- Bi₂Sc₃Se [#12]: r2SCAN+rVV10 interband imaginary permittivity ε″ at 3 eV 12, interband imaginary permittivity ε″ at 5 eV 8.5
- LiTl3U2S6 [C2/m]: r2SCAN+rVV10 size of the spin moment per uranium atom with spin-orbit interaction included 1.76 Bohr magnetons
- Cu: DFT (PBEsol) volume per atom 11.3 A^3/atom; vs experimental value: volume 11.81 Å³/atom (diffraction)
- Zn₆Cd₃Se₃AsTe₅ [#1], near pair: PBEsol+D3(BJ) (remark: doubtful: it includes the strain energy of another functional's geometry) binding energy Eb of the defect pair (negative for attraction) 0.101 eV
- BiSb₂ [#12]: r2SCAN+rVV10 interband imaginary permittivity ε″ at 3 eV 26, interband imaginary permittivity ε″ at 5 eV 6.0
- Tl₂IF₅ [#2]: r2SCAN+rVV10 volume per atom 18.9 A^3/atom
- ZrTiNbN3 [I4mm]: PET-OMat-S (machine-learned potential) lowest optical phonon frequency at Γ (imaginary shown as negative) 131.3 cm-1
- ordered In₀.₇₅Al₀.₂₅P [#215]: GW (G0W0 from HSE06) calculated energy gap 2.31 eV; vs experimental value: In0.75Al0.25P (alloy, P63mc): band gap 2.05 eV (nanostructure, 300 K, cathodoluminescence)
- Au₃O₈C₂ [#14]: r2SCAN meta-GGA net spin moment 0.00 μB/atom
- thiospinel V₂CuS₄: r2SCAN meta-GGA enthalpy of formation -1.00 eV per atom
- Mo₄La₂O₁₅ [#2], ISPIN = 1: r2SCAN meta-GGA enthalpy of formation -2.60 eV per atom
- IrCaGe₂Si [#107]: r2SCAN meta-GGA intensity reflection coefficient at 450 nm 46 %, intensity reflection coefficient at 550 nm 54 %, intensity reflection coefficient at 633 nm 64 %, intensity reflection coefficient at 650 nm 65 %